Simulation summary

## CsFe(SO4)2 (P-3)
r²SCAN+U results
rms displacement of O along c at 298 K: 0.131 Å
square root of the mean-square displacement (MSD) of O along an axis normal to c at 298 K: 0.111 Å

## InGaS3 (Cmc21)
r²SCAN results
remark: signs depend on the cell's orientation
NLO coefficient d32: 6.32 pm/V
NLO coefficient d33: -5.24 pm/V
NLO coefficient d31: 4.90 pm/V

## monoclinic Al4 Ge3 Os8 Si6 (Cc), temperature: 1300, phases: crystal
r²SCAN results
AIMD crystal volume at 1300 K: 14.76 Å³ per atom

## orthorhombic Co1 Cs2 O3 (Cmce)
r²SCAN+U results
1D u_rms(Cs) at 0 K: 0.047 Å
1D u_rms(Co) at 0 K: 0.042 Å
1D u_rms(O) at 0 K: 0.069 Å

## orthorhombic Cu1 Ni2 S2 Se1 (Cmc2₁)
r²SCAN results
NN Ni–S separation: 2.19 Å
NN Cu–S separation: 2.25 Å
NN Ni–Se separation: 2.33 Å

## rhombohedral Au3 Sr1 (R3̄m)
LDA results
N(E) within ~0.2 eV of EF: 0.313 states/eV per atom
average electron speed at the Fermi level: 8.139 10⁵ m/s

## monoclinic Ca1 Hf1 La2 O6 (P2₁/c)
r²SCAN results
average on-site harmonic force constant for calcium: 172 N/m
average on-site harmonic force constant for lanthanum: 182 N/m
average on-site harmonic force constant for hafnium: 368 N/m
average on-site harmonic force constant for oxygen: 153 N/m

## Al1 Ca1 Cu1, (100)-oriented slab, film thickness ~14 Å, plane indexed on the ordered lattice, Pt replacing the outermost Cu atoms
PBEsol results
⟨dNN⟩: 2.647 Å
thickness excluding van der Waals radii: 13.80 Å
shortest interatomic distance between a substituted site and the remainder of the film: 2.394 Å

## monoclinic In3 S4 (C2/m)
r²SCAN results
cell volume per atom: 22.8 Å³ per atom
measured: In3 S4 (Fd-3m): volume 22.02 Å³/atom (diffraction)

## Ba3Ce2ZrAs6 (C2/m)
r²SCAN+rVV10 results
NN Zr–As separation: 2.82 Å
NN Ce–As separation: 2.93 Å
NN Ba–As separation: 3.27 Å

## orthorhombic Au1 Ca2 Ga1 (Amm2)
r²SCAN results
width of the photon-energy range with hyperbolic dispersion: 0.00 eV
mean imaginary part of the interband dielectric function from 800 to 2500 nm: 25

## Fe5Ni6Ir (Immm)
r²SCAN results
Fe 3d projected DOS at the Fermi level (states/eV per Fe atom): 0.56
Ni 3d projected DOS at the Fermi level (states/eV per Ni atom): 0.41
Ir 5d projected DOS at the Fermi level (states/eV per Ir atom): 0.65

## tetragonal As4 Hf5 (I4/m)
PET-OMAD-S (machine-learned potential) results
remark: without LO-TO splitting
maximum zone-center phonon frequency (no LO-TO splitting): 228 cm⁻¹

## hexagonal Cu1 Si1 Ti1 (P6̄2m)
r²SCAN results
worst-axis ρ0λ: 72.6 ×10⁻¹⁶ Ω m²

## orthorhombic Ag3 Se4 V1 (Pmn2₁)
r²SCAN+SOC results
VB spin splitting: 0.00 meV
valence-band spin-splitting strength αv: 0.17 eV Å
SOC-induced conduction-band spin splitting: 0.00 meV

## monoclinic Se6 Ta1 Zr2 (C2/m)
r²SCAN+rVV10 results
elastic constant C44: 29.0 GPa
elastic constant C55: 34.0 GPa
elastic constant C66: 22.9 GPa
elastic constant C15: 14.9 GPa
elastic constant C25: 8.0 GPa
elastic constant C35: 26.1 GPa